Simulation summary

Ti₄C₂SbP [#187] by optB88-vdW → volume 13.9 Å³ per atom
SnInRhRu [#47] by r2SCAN → volume 16.5 Å³ per atom
Cu₃Ni₃Te [#38] by r2SCAN → volume 13.2 Å³ per atom
HfO₂ [#31] by r2SCAN → volume 11.1 Å³ per atom [experiment: HfO2 (P21/c): volume = 11.53 Å³/atom (diffraction)]
CO2 [P42/mnm], at 0.5 GPa by PET-OMAD-S+D3(BJ) (machine-learned potential) → volume 13.7 Å³ per atom [experiment: CO2 (Pa-3) at ambient pressure: volume = 14.82 Å³/atom (150 K, diffraction)]
Mo₂TiSe₆ [#156], -0.5% biaxial strain in the (0001) plane by rVV10 → volume 21.5 Å³ per atom
AgNCO [#11] by r²SCAN+D3(BJ) → volume 14.2 Å³ per atom [experiment: volume = 14.89 Å³/atom (diffraction)]
MoV₄Ti [#65] by HSE06 → volume 14.0 Å³ per atom
SnTa [#139] by r2SCAN → volume 22.4 Å³ per atom
Cu2ZnSnTeSe3 [Cm] by r2SCAN → volume 24.4 Å³ per atom
BaHI [#129] by r²SCAN+rVV10 → volume 28.5 Å³ per atom [experiment: volume = 30.56 Å³/atom (diffraction)]
NbInCa₂O₆ [#14] by PBEsol → volume 12.4 Å³ per atom [experiment: volume = 12.52 Å³/atom (diffraction)]
Ni₈SiP₂ [#71] by r2SCAN → volume 10.7 Å³ per atom
CoNi₂S₃ [#156] by r2SCAN → volume 16.4 Å³ per atom
C₄H₉Br₃FMnN [#4] by r²SCAN+rVV10 → volume 11.9 Å³ per atom
NiErSi [#62] by r2SCAN → volume 16.4 Å³ per atom
In₆AuPt₂Pd₃ [#71] by PBEsol → volume 17.6 Å³ per atom
TiAg₃Br₂F₆ [#12] by r2SCAN → volume 17.2 Å³ per atom
Au₂CaSiSTe₃ [#8] by HSE06 → volume 28.7 Å³ per atom
Mg2ZnO3 [I4/mmm], -0.8% uniaxial strain along [001] by r2SCAN → volume 9.4 Å³ per atom
GaZn₃Ca₃ [#12] by r2SCAN → volume 23.9 Å³ per atom
Tl₂Si₂O₅ [#194] by HSE06 → volume 21.0 Å³ per atom
Ti2Ru2CN [Imm2] by PBEsol → volume 11.6 Å³ per atom
Al₂GaInP₂Sb₂ [#8] by r2SCAN → volume 25.8 Å³ per atom